Reported measurements

CoSb3 (skutterudite, Im-3, 32 atoms per cell, 298 K) | experimental | unit-cell volume 738 Å³
Rb2ZrCl6 (K2PtCl6 type (J1_1), Fm-3m, 36 atoms per cell) | experimental | unit-cell volume 1061 Å³
Cu2MnSnS4 (I-42m, 16 atoms per cell, 295 K, powder XRD) | experimental | unit-cell volume 329.5 Å³
Zr6Br12 (Zr6I12 type, R-3, hexagonal axes, 54 atoms per cell, X-ray powder diffraction) | experimental | unit-cell volume 1483 Å³
Cs2NaSbCl6 (Fm-3m, 40 atoms per cell, X-ray powder diffraction) | experimental | unit-cell volume 1252 Å³
EuS (NaCl type, Fm-3m, 8 atoms per cell) | experimental | unit-cell volume 211.7 Å³
KMnF3 (cubic perovskite, Pm-3m, Z = 1) | experimental | unit-cell volume 73.3 Å³
Zn4B6SeO12 (I-43m, 46 atoms per cell, 160 K, diffraction) | experimental | unit-cell volume 453.2 Å³
IrSn (NiAs type (B8), P63/mmc, Z = 2) | experimental | unit-cell volume 76.79 Å³
K2Th3Cr7O38 (Ama2, 200 atoms per cell, 110 K, diffraction) | experimental | unit-cell volume 3404 Å³
BaTaS3 (P63/mmc, Z = 2, diffraction) | experimental | unit-cell volume 233.1 Å³
CuH12C4N2Cl3 (C2/c, 88 atoms per cell, 100 K, diffraction) | experimental | unit-cell volume 890.8 Å³
CsTiBr3 (hexagonal, P63/mmc, 10 atoms per cell) | experimental | unit-cell volume 311.4 Å³
Er2FeGa8 (Ho2CoGa8 type, P4/mmm, Z = 1) | experimental | unit-cell volume 196.9 Å³
BaF2 (Fm-3m, Z = 4, single crystal) | experimental | unit-cell volume 236.5 Å³
LuMn6Sn6 (P6/mmm, Z = 1, powder X-ray diffraction) | experimental | unit-cell volume 236.1 Å³
BaCe(CO3)2F (huanghoite, R-3m, hexagonal axes, 66 atoms per cell) | experimental | unit-cell volume 856.8 Å³
LaNi5 (P6/mmm, Z = 1) | experimental | unit-cell volume 86.47 Å³
Yb2CuTe2S2O14 (P-1, Z = 1, 100 K, diffraction) | experimental | unit-cell volume 292.5 Å³
Na5V3F14 (chiolite type, P4/mnc, Z = 2) | experimental | unit-cell volume 556.6 Å³
Dy5Pd2In4 (Pbam, 22 atoms per cell, 295 K, powder XRD) | experimental | unit-cell volume 524.1 Å³
SrTe (NaCl type, Fm-3m, Z = 4, 298 K) | experimental | unit-cell volume 295.4 Å³
RbAgF3 (I4/mcm, 20 atoms per cell, diffraction) | experimental | unit-cell volume 338.7 Å³
NdCu3Ru4O12 (perovskite-type, Im-3, 40 atoms per cell) | experimental | unit-cell volume 414.3 Å³